Rb4CuAgP2 (C2/m), 1 + 1 superlattice by PBEsol+D3(BJ) -> calculated band gap 1.05 eV
CdSiAs2 (Fdd2, No. 43) by r²SCAN -> calculated band gap 1.11 eV; vs experiment: CdSiAs2 (chalcopyrite, I-42d): band gap = 1.55 eV (298 K, direct)
SrHg2F8 (I-4) by HSE06 -> calculated band gap 2.26 eV
Li3BrI2 (Imm2, No. 44) by B3PW91 -> calculated band gap 5.74 eV
Bi4Sc5Se (I4/mmm, No. 139) by BEEF-vdW -> calculated band gap 0.00 eV
HfSr2O4 (Pbam, No. 55), (001) plane strained biaxially by +1.5% by N12-SX -> calculated band gap 5.21 eV
Cr5Ta4Ti (P4/mmm, No. 123) by HSE12s -> calculated band gap 0.00 eV
ilmenite-type MgGeO3 (R-3) by PBEsol -> calculated band gap 3.92 eV; vs experiment: MgGeO3 (Pbca): optical gap = 5.68 eV (polycrystal, 295 K, diffuse reflectance)
ordered Ga0.5Al0.5Sb (R3m, No. 160) by HSE06 -> calculated band gap 0.99 eV
GdPS4 (I41/acd) by HSE06 -> calculated band gap 3.29 eV
PtCoHf2Ge2 (P3m1, No. 156) by r²SCAN+rVV10 -> calculated band gap 0.00 eV
Mo3ZnCdO8 (P63mc, No. 186) by r²SCAN+U -> calculated band gap 2.38 eV
AlTi2Zr3Si2N (Cmcm, No. 63) by r²SCAN -> calculated band gap 0.00 eV
Mg3Zn2Se2Te3 (Imm2), on the lattice of Cd3Zn2Se2Te3 by HSE06 -> calculated band gap 2.42 eV
SnSbSe3 (P21/m, No. 11) by HSE06 -> calculated band gap 0.00 eV
KSrCuBr5 (C2/c) by r²SCAN+U+rVV10 -> calculated band gap 0.92 eV
AlBNP (Pmm2), +2.4% uniaxial strain along [001] by HSE06 -> calculated band gap 0.00 eV
MgNaTeI (P3m1, No. 156) by TPSS -> calculated band gap 2.86 eV
KNaHfS3 (C2/m) by HSE06 -> calculated band gap 3.18 eV
Ag3In2(AsO4)3 (C2/c) by r²SCAN -> calculated band gap 0.67 eV
MgCs4Cl6 (R-3c, No. 167) by HSE06 -> calculated band gap 6.06 eV
PtCu2 (C2/m) by r²SCAN -> calculated band gap 0.00 eV
Li3PaO4 (I4/mmm) by HSE06 -> calculated band gap 5.01 eV
LaFe2Si (R3m), (11-20) surface, 7.8 Å film by HSE06 -> calculated band gap 0.00 eV
Ti3V2Ga6 (Pmmn) by r²SCAN -> calculated band gap 0.00 eV
TiAg3KS4 (P-43m, No. 215) by r²SCAN+rVV10 -> calculated band gap 1.72 eV
VHf3C4 (Pm-3m, No. 221) by HSE03 -> calculated band gap 0.00 eV
Fe3KF9 (Amm2, No. 38) by HSE06 -> calculated band gap 1.17 eV
ordered NaHgTe0.25Se0.75 (Cm, No. 8) by PBEsol -> calculated band gap 1.25 eV
C16H14N4NiO6S4 (P-1, No. 2) by r²SCAN+rVV10 -> calculated band gap 1.09 eV
Sr3P2 (C2/m, No. 12) by PBE0 -> calculated band gap 2.82 eV
B3N2As (C222, No. 21) by HLE17 -> calculated band gap 1.51 eV